| Crystal | Space group | Case | observed | Method | Remark | Result |
|---|---|---|---|---|---|---|
| cubic GeTe (100)/tetragonal AlGaAs<sub>2</sub> (100) [zincblende (110)] interface | - | - | - | r2SCAN+rVV10 with HSE06 band edges | - | valence band discontinuity ΔE<sub>v</sub> (positive if higher in the film) 0.26 eV; conduction band discontinuity ΔE<sub>c</sub> (positive if higher in the film) -1.21 eV |
| rhombohedral K<sub>2</sub>NiO<sub>6</sub>Te | R3 | - | - | r2SCAN+U shifted to the HSE06 gap | - | n<sub>∞</sub> 2.07; high-frequency dielectric constant 4.29; RI at 589 nm 2.22; long-wavelength refractive-index anisotropy 0.213; birefringence (λ = 589 nm) 0.295; Abbe coefficient 8.3 |
| Mn2SnS4 | P2/m | - | - | DFT (r2SCAN) | - | EFG V<sub>zz</sub> (Sn) 2.59 ×10²¹ V/m²; Sn-site field-gradient asymmetry parameter 0.68 |
| trigonal S<sub>4</sub>Se<sub>2</sub>W<sub>3</sub> | P3m1 | - | - | HSE06+SOC | - | Seebeck coefficient S<sub>a</sub> of the undoped material at 600 K -265 uV/K; Seebeck coefficient S<sub>a</sub> of the undoped material at 900 K -212 uV/K |
| Hg2SnS | P21/m | - | - | r2SCAN+rVV10 | - | Sn–S nearest-neighbor distance 2.61 Å; Hg–Hg nearest-neighbor distance 2.98 Å |
| monoclinic AlNa<sub>3</sub>Te<sub>3</sub> | P2<sub>1</sub>/c | - | - | r2SCAN+rVV10 | - | formation energy relative to the convex hull 0.0 meV atom⁻¹; atomisation energy per atom 3.05 eV atom⁻¹; ρ<sub>calc</sub> 3.72 g/cm³; formation energy per atom including spin-orbit coupling -0.950 eV atom⁻¹ |
| rhombohedral AuK<sub>3</sub>Se<sub>2</sub> | R-3c | n-type conduction | - | r2SCAN+SOC | - | maximum power factor divided by relaxation time at 300 K 4.0 ×10¹⁰ W/(m K² s); maximum power factor divided by relaxation time at 600 K 11 ×10¹⁰ W/(m K² s); maximum power factor divided by relaxation time at 900 K 18 ×10¹⁰ W/(m K² s) |
| monoclinic Mo<sub>4</sub>O<sub>15</sub>Y<sub>2</sub> | P2<sub>1</sub>/c | - | volume 15.79 Å³/atom (293 K, diffraction) | DFT-PBEsol | - | V/N 15.8 Å^3/atom |
| tetragonal Fe<sub>2</sub>NbY | P4/mmm | - | - | DFT (r2SCAN) | - | average QTAIM atomic volume of Y 16.7 Å^3; average QTAIM atomic volume of Nb 16.1 Å^3; average QTAIM atomic volume of Fe 19.5 Å^3 |
| orthorhombic BiCu<sub>3</sub>S<sub>3</sub> | P2<sub>1</sub>2<sub>1</sub>2<sub>1</sub> | H<sub>i</sub>, defect formation energy minimized over growth conditions | - | r2SCAN with HSE06 band edges | - | formation energy with the Fermi level at midgap 1.63 eV |
| Ba4Hf3O10 | I4/mmm | at 300 K | - | DFT (r2SCAN) | - | phononic part of the thermal conductivity 4.5 W/(m K); κ<sub>L</sub> (isotopically pure) 4.5 W/(m K); lattice thermal conductivity including grain-boundary scattering (100 nm grains) 3.5 W/(m K); phononic thermal diffusivity 2.0 mm²/s; isochoric volumetric heat capacity 2.26 MJ/(m³ K); anharmonic linewidth/frequency (heat-capacity-weighted, %) 2.5 |
| tetragonal AuGeLaZn<sub>2</sub> | I4mm | - | - | DFT (r2SCAN) | - | E<sub>f</sub> -0.65 eV atom⁻¹ |
| monoclinic HMnO<sub>3</sub>P | P2<sub>1</sub>/c | - | - | r2SCAN+U | - | B/G 2.23; longitudinal speed of sound 5.53 km s⁻¹; transverse acoustic velocity 2.93 km s⁻¹; average speed of sound 3.28 km s⁻¹; Debye temperature 428 K; κ<sub>ph</sub>,min 1.2 W/(m K) |
| Ba3CuRu2O9 | C2/m | - | - | r2SCAN+U | - | formation energy relative to the convex hull 14 meV atom⁻¹; ρ<sub>calc</sub> 6.94 g/cm³ |
| C | Fd-3m | Be on C's site next to Ge on C's site | - | hybrid DFT (HSE06) | - | M<sub>tot</sub> (q = 0) 0 Bohr magnetons; M<sub>tot</sub> (q = -1) 1 Bohr magnetons; M<sub>tot</sub> (q = -2) 0 Bohr magnetons |
| Sr3Sn2O7 | Cmmm | on the lattice of Ba3Sn2O7 | - | DD-r2SCANH | - | calculated smallest direct gap 4.838 eV |
| orthorhombic Ba<sub>3</sub>OSb<sub>2</sub> | Pbam | N<sub>O</sub> | - | hybrid DFT (HSE06) | - | (−/0) thermodynamic transition level above the valence band edge 0.47 eV; (−/0) thermodynamic transition level below the conduction band edge 0.48 eV |
| IrSi on β-Ga<sub>2</sub>O<sub>3</sub> (100) | - | - | - | DFT (r2SCAN) | - | interface energy 1.11 J m⁻² |
| orthorhombic Mo<sub>2</sub>PdPt<sub>3</sub> | Pmm2 | - | - | DFT (r2SCAN) | - | EFG V<sub>zz</sub> (Pd) -3.01 ×10²¹ V/m²; Pd-site field-gradient asymmetry parameter 0.49; Pd quadrupolar coupling magnitude 48.0 MHz; frequency of the uppermost Pd NQR line 13.8 MHz |
| monoclinic SrNb<sub>2</sub>O<sub>6</sub> (010)/cubic Cu<sub>3</sub>VSe<sub>4</sub> (110) interface | - | - | - | r2SCAN+rVV10 with HSE06 band edges | - | valence band discontinuity ΔE<sub>v</sub> (positive if higher in the film) -3.26 eV; conduction band discontinuity ΔE<sub>c</sub> (positive if higher in the film) -0.45 eV |
| Pd6GaSb2 | P-62m | - | - | DFT (r2SCAN) | - | worst-axis ρ<sub>0λ</sub> 29.4 ×10⁻¹⁶ Ω m² |
| hexagonal gallium nitride | - | B<sub>Ga</sub>-Mg<sub>Ga</sub> complex | - | hybrid DFT (HSE06) | - | association energy (E<sub>F</sub> at the VBM, positive means attraction) 0.52 eV; association energy (E<sub>F</sub> at midgap, positive means attraction) 0.11 eV; association energy (E<sub>F</sub> at the CBM, positive means attraction) 0.11 eV; association energy (neutral pair from neutral constituents, positive means attraction) 0.57 eV |
| Li2MoO4 | R-3 | - | - | r2SCAN shifted to the HSE06 gap | - | n<sub>∞</sub> 1.82; high-frequency dielectric constant 3.31; RI at 589 nm 1.86; long-wavelength refractive-index anisotropy 0.006; birefringence (λ = 589 nm) 0.006; Abbe coefficient 32 |
| trigonal Cl<sub>2</sub>GeSmTb | P3m1 | - | - | hybrid DFT (HSE06) | 4f levels left out | calculated minimum vertical gap between the valence and conduction bands 0.83 eV |
| hexagonal BaSe<sub>3</sub>V (10-10) | P6<sub>3</sub>/mmc | top layer BaSe, then 2 Se | - | DFT (r2SCAN) | - | electron work function 4.10 eV |
| ThCr2Si2-type As<sub>2</sub>LaPd<sub>2</sub> | - | - | - | DFT (r2SCAN) | - | bulk modulus B 112 GPa |
| monoclinic Cd<sub>2</sub>H<sub>2</sub>O<sub>6</sub>S | C2/c | Li<sub>i</sub>, defect formation energy minimized over growth conditions | - | r2SCAN with HSE06 band edges | further charges may be stable | formation energy (charge +1, Fermi level at VBM) -1.83 eV |
| hexagonal TaSi<sub>2</sub> (10-10)/orthorhombic Ag<sub>3</sub>Sn (100) stack | - | - | - | r2SCAN+rVV10 | - | work per unit area to separate the interface into two free surfaces 2.12 J m⁻²; minimum distance across the interface d<sub>min</sub> 2.60 Å; contact potential difference Φ(film) − Φ(substrate) -0.61 eV |
| hexagonal BrHILa | P6<sub>3</sub>mc | - | - | r2SCAN+D3(BJ) | - | softest optical mode frequency at q = 0 (negative if unstable) 16.52 cm-1 |
| Al4SiO8 | C2/m | Al vacancy, site 4i at 0.46 0 0.28 | - | r2SCAN with HSE06 band edges | - | ZPL of the conduction-band-to-defect transition (initial charge state -2) 3.08 eV; lattice relaxation energy for electron capture by the -2 charge state 1.58 eV; ⟨ħω⟩ (e⁻ capture, initial q = -2) 84 meV; Huang–Rhys factor (lower bound) for electron capture in the -2 charge state 18.7; classical NMP barrier (e⁻ capture, initial charge state -2) 0.36 eV; peak photon energy emitted if electron capture by the -2 charge state is radiative 1.50 eV |
| triclinic Ag<sub>4</sub>F<sub>7</sub>Li | P1 | - | - | DFT (r2SCAN) | - | formation energy relative to the convex hull 19 meV atom⁻¹; atomisation energy per atom 3.17 eV atom⁻¹; ρ<sub>calc</sub> 6.01 g/cm³ |
| ScZrN | P-6m2 | - | - | DFT (r2SCAN) | - | electron-phonon interaction constant λ<sub>el</sub>-ph 0.32; proportion of the total e-ph coupling strength λ carried by the three lowest-lying branches 76 %; T<sub>c</sub> 0.00 K; T<sub>c</sub> (anisotropic) 3.0 K; γ (with electron-phonon mass enhancement) 2.8 mJ/(K² mol of formula units); N(E<sub>F</sub>) for both spins 0.30 per eV per atom |